Crystal	Space group	Theory	Result	experiment
Ba3Fe2ZrO9	P-3m1	r2SCAN+U	on-site magnetic moment m_Fe 3.57 Bohr magnetons	-
Ag4Cu2F9	C2/c	DFT (r2SCAN)	on-site magnetic moment m_Cu 0.88 Bohr magnetons	-
Mn2TiSi	P4/mmm	DFT (r2SCAN)	on-site magnetic moment m_Mn 2.14 Bohr magnetons; on-site magnetic moment m_Ti -0.77 Bohr magnetons; on-site magnetic moment m_Si -0.10 Bohr magnetons	-
TaCrPt2	P4/mmm	DFT (r2SCAN)	on-site magnetic moment m_Ta -0.40 Bohr magnetons; on-site magnetic moment m_Cr 2.65 Bohr magnetons; on-site magnetic moment m_Pt 0.06 Bohr magnetons	-
Ti5NbFe6	Immm	DFT (r2SCAN)	on-site magnetic moment m_Nb -0.63 Bohr magnetons	-
Na4CrNp3N8	C2/m	DFT (r2SCAN)	on-site magnetic moment m_Cr 2.51 Bohr magnetons	-
Mn3SnO8	P6_3mc	r2SCAN+U	on-site magnetic moment m_Mn 2.66 Bohr magnetons	-
Co4AlGe3	R3	DFT (r2SCAN)	on-site magnetic moment m_Al -0.04 Bohr magnetons	-
KSn2MoF8	P-1	r2SCAN+U	on-site magnetic moment m_Mo 1.75 Bohr magnetons	-
KGeVTe3	P2_1/m	r2SCAN+rVV10	on-site magnetic moment m_V 2.08 Bohr magnetons	-
La2MnGa10	I4/mmm	DFT (r2SCAN)	on-site magnetic moment m_La -0.06 Bohr magnetons; on-site magnetic moment m_Mn 3.09 Bohr magnetons	-
CaEuNBr	R3m	DFT (r2SCAN)	on-site magnetic moment m_Eu 6.66 Bohr magnetons; on-site magnetic moment m_N -0.11 Bohr magnetons	-
Ni4Pt3Zn	Pmma	DFT (r2SCAN)	on-site magnetic moment m_Zn -0.04 Bohr magnetons	-
Hf5ZrCo6	Immm	DFT (r2SCAN)	on-site magnetic moment m_Zr -0.19 Bohr magnetons	-
NiPt	Cmcm	DFT (r2SCAN)	on-site magnetic moment m_Ni 1.05 Bohr magnetons; on-site magnetic moment m_Pt 0.37 Bohr magnetons	Ni0.5Pt0.5 (alloy, Fm-3m): ordered moment 0.28 μB (for Ni, magnetic diffuse neutron scattering), ordered moment 0.17 μB (for Pt, magnetic diffuse neutron scattering)
WP3O9	Cc	r2SCAN+U	on-site magnetic moment m_W 1.53 Bohr magnetons	-
Mg2MnMoO6	P1	r2SCAN+U	on-site magnetic moment m_Mn 3.40 Bohr magnetons; on-site magnetic moment m_Mo 0.53 Bohr magnetons	-
CsAgMoCl6	P312	r2SCAN+U+rVV10	on-site magnetic moment m_Ag -0.04 Bohr magnetons; on-site magnetic moment m_Mo 1.54 Bohr magnetons	-
Mo6FeNi3N2	P2_1	DFT (r2SCAN)	on-site magnetic moment m_Fe 2.81 Bohr magnetons	-
SrCoNpO5	C2/c	r2SCAN+U	on-site magnetic moment m_Co 2.45 Bohr magnetons; on-site magnetic moment m_Np 1.10 Bohr magnetons	-
SrBiMn2O6	I4mm	r2SCAN+U	on-site magnetic moment m_Mn 3.09 Bohr magnetons	-
CsNaTcF6	P-31c	DFT (r2SCAN)	on-site magnetic moment m_Tc 1.74 Bohr magnetons; on-site magnetic moment m_F 0.07 Bohr magnetons	-
Rb2Pu2TiSe6	C2/m	r2SCAN+rVV10	on-site magnetic moment m_Pu 4.77 Bohr magnetons; on-site magnetic moment m_Ti 0.20 Bohr magnetons	-
Ag6NiF12	R-3	r2SCAN+U	on-site magnetic moment m_Ag 0.40 Bohr magnetons; on-site magnetic moment m_Ni -1.62 Bohr magnetons	-